{"formula": "Mo1 S2 Se2 W1", "sg": "P3m1", "xc": "r2SCAN+rVV10", "K_0 [GPa]": 55}
{"formula": "Li2HOCl", "sg": "P4mm", "xc": "rVV10", "K_0 [GPa]": 31}
{"formula": "As2 Cl9 Cs3", "sg": "P-3m1", "xc": "r2SCAN+rVV10", "K_0 [GPa]": 17}
{"formula": "Au1 Mg2 Si1 Sr1", "sg": "I4mm", "xc": "r²SCAN", "K_0 [GPa]": 59}
{"formula": "MgCo2Si", "sg": "P4/mmm", "xc": "r²SCAN", "K_0 [GPa]": 142}
{"formula": "pyrite-type rhodium dioxide", "xc": "r²SCAN", "K_0 [GPa]": 286}
{"formula": "potassium tetrabromopalladate(II)", "sg": "P4/mmm", "xc": "r2SCAN+rVV10", "K_0 [GPa]": 15}
{"formula": "Bi7 C12 La21 Mn8", "sg": "Fm-3m", "xc": "r²SCAN", "K_0 [GPa]": 55}
{"formula": "Ag3 Cd1 In1", "sg": "P21/m", "xc": "r²SCAN", "K_0 [GPa]": 83}
{"formula": "As2 Cs2 Li1 Na3", "sg": "Pm", "xc": "CAM-B3LYP", "K_0 [GPa]": 16}
{"formula": "Ag1 La3 Ni8", "sg": "R3m", "xc": "r²SCAN", "K_0 [GPa]": 116}
{"formula": "Ag2 Mg3 Zn1", "sg": "P4/mmm", "xc": "r²SCAN", "K_0 [GPa]": 66}
{"formula": "CaAl2Si2-type BaCd2As2", "xc": "r²SCAN", "K_0 [GPa]": 50}
{"formula": "Ni5 Sb1 Si1", "sg": "P4/mmm", "xc": "r²SCAN", "K_0 [GPa]": 189}
{"formula": "La1 N2 Ti1", "sg": "Pmmn", "xc": "r²SCAN", "K_0 [GPa]": 170}
{"formula": "La4SnAsTe2", "sg": "P2/m", "xc": "r2SCAN+rVV10", "K_0 [GPa]": 59}
{"formula": "Si5 Tc3 U2", "sg": "P4/mnc", "xc": "r²SCAN", "K_0 [GPa]": 163}
{"formula": "gold(III) phosphate", "sg": "C2/c", "xc": "r²SCAN", "K_0 [GPa]": 33}
{"formula": "Al1 In1 S4 Zn1", "sg": "I-4", "xc": "PET-OMat-S (machine-learned potential)", "K_0 [GPa]": 38}
{"formula": "C1 In1 Ti1 V1", "sg": "P-3m1", "xc": "GGA-PBEsol", "K_0 [GPa]": 145}
{"formula": "Li2Sr2PAs", "sg": "P-6m2", "xc": "MACE-MPA-0 (machine-learned potential)", "K_0 [GPa]": 44}
{"formula": "La1 Na3 S3", "sg": "R-3", "xc": "PET-OMAD-S (machine-learned potential)", "K_0 [GPa]": 35}
{"formula": "Ag3Au4Ga", "sg": "I4/mmm", "xc": "r²SCAN", "K_0 [GPa]": 123}
{"formula": "C4 Ta1 V5", "sg": "C2/m", "xc": "r²SCAN", "K_0 [GPa]": 244}
{"formula": "Ag1 Pd2 Sn1", "sg": "Fm-3m", "xc": "GGA-PBEsol", "K_0 [GPa]": 156}
{"formula": "Ba1 Cr2 Fe1 O8", "sg": "P-1", "xc": "r2SCAN+U", "K_0 [GPa]": 21}
{"formula": "Fe1 In1 O6 Pt1", "sg": "P42nm", "xc": "r2SCAN+U", "K_0 [GPa]": 182}
{"formula": "alpha-arsenic tritelluride", "sg": "C2/m", "lab value": "bulk modulus = 24 GPa (powder, high-pressure X-ray diffraction)", "xc": "r2SCAN+D3", "K_0 [GPa]": 26}
{"formula": "Bi6 Ge17 Mg49 Sb4", "sg": "F-43m", "xc": "r²SCAN", "K_0 [GPa]": 48}
{"formula": "Ag1 Hg1 Na1 Se1 Si1 Te3", "sg": "P1", "xc": "GGA-PBEsol", "K_0 [GPa]": 21}
{"formula": "Cs2 I6 Po1", "sg": "Fm-3m", "xc": "r2SCAN+rVV10", "K_0 [GPa]": 14}
{"formula": "Pd8 Pt2 Te1", "sg": "C2/m", "xc": "r²SCAN", "K_0 [GPa]": 186}